We ran an estimate of Ce³⁺'s light (PBEsol ΔSCF and a learned potential's force constants) on lithium strontium aluminum oxide (Li3SrAlO4) in P1 and found that its estimated Stokes shift for trivalent cerium is 0.20 eV and its est. emission FWHM per band (Ce³⁺ doublet, 300 K) is 179 meV.